Lattice constant c, by material and method

K2Pb3C3O9F2 (P63/mmc): calculated: PBE+D3(BJ) 23.32 Å | expt.: 23.233 Å (293 K, diffraction)
Ba3CdTa2O9 (P-3m1): calculated: DFT (PBE) 7.358 Å; HSE06 hybrid DFT 7.268 Å | expt.: 7.242 Å (powder XRD); 7.21 Å (powder XRD)
EuPt4B (P6/mmm): calculated: PBE+U 7.58 Å | expt.: 7.44 Å (293 K, diffraction)
Hf2Pd (I4/mmm): calculated: DFT (PBEsol) 10.63 Å; DFT (PBE) 10.81 Å; r2SCAN meta-GGA 10.8 Å | expt.: 11.061 Å (C11b)
FeSb2O4 (P42/mbc): calculated: HSE06 hybrid DFT 5.921 Å; PBE0 5.919 Å; r2SCAN meta-GGA 5.882 Å; B3LYP 6.019 Å; DFT (PBE) 5.928 Å | expt.: 5.91 Å (schafarzikite, single crystal); 5.923 Å (schafarzikite, synthetic); 5.92 Å (schafarzikite); 5.93 Å (schafarzikite)
A-type Pr2O3: calculated: DFT (PBEsol) 6.006 Å; HSE06 hybrid DFT 6.086 Å; r2SCAN meta-GGA 6.074 Å; DFT-LDA 5.941 Å; DFT (PBE) 6.012 Å | expt.: 5.996 Å (hexagonal La2O3 type); 6.018 Å (La2O3 type); 6.008 Å (trigonal)
NaCuC2 (P4/mmm): calculated: r2SCAN meta-GGA 4.913 Å; HSE06 hybrid DFT 4.959 Å | expt.: 4.96 Å (X-ray powder diffraction)
PdMn (P4/mmm): calculated: DFT (PBEsol) 3.627 Å | expt.: 3.585 Å (diffraction)
hcp Ni (P63/mmc): calculated: DFT (PBE) 4.087 Å; DFT-LDA 3.975 Å; DFT (PBEsol) 4.019 Å; r2SCAN meta-GGA 4.076 Å | expt.: 4.09 Å (hexagonal, condensed from nickel vapour); 4.048 Å (hcp, 298 K); 4.088 Å (α, hcp, 298 K)
rutile NbO2 (P42/mnm): calculated: DFT-LDA 2.873 Å; r2SCAN meta-GGA 2.891 Å; DFT (PBEsol) 2.885 Å; DFT (PBE) 2.917 Å | expt.: 2.99 Å (rutile type, powder); 3.031 Å (rutile, high-temperature form); 2.98 Å (C4 (rutile type))
Ta5Ge3 (P63/mcm): calculated: DFT (PBEsol) 5.278 Å | expt.: 5.24 Å (D8_8); 5.23 Å (D8_8)
LaTiGe (P4/nmm): calculated: DFT (PBEsol) 7.887 Å | expt.: 8.013 Å (powder X-ray diffraction); 8.09 Å (powder X-ray diffraction)
trigonal LiNbO3: calculated: PBE0 13.84 Å; DFT (PBE) 14 Å; HSE06 hybrid DFT 13.84 Å; SCAN 13.87 Å; r2SCAN meta-GGA 13.88 Å | expt.: 13.862 Å (hexagonal)
Zr2Si (I4/mcm): calculated: DFT (PBEsol) 5.265 Å; DFT (PBE) 5.306 Å; r2SCAN meta-GGA 5.295 Å | expt.: 5.294 Å (tetragonal); 5.314 Å (powder, Debye-Scherrer X-ray diffraction); 5.294 Å (CuAl2 type (C16), X-ray diffraction)
CaAuP (P63/mmc): calculated: r2SCAN meta-GGA 7.945 Å; DFT (PBEsol) 7.839 Å | expt.: 7.87 Å (diffraction)
Na4UO5 (I4/m): calculated: DFT (PBEsol) 4.6 Å; HSE06 hybrid DFT 4.617 Å; r2SCAN meta-GGA 4.633 Å | expt.: 4.641 Å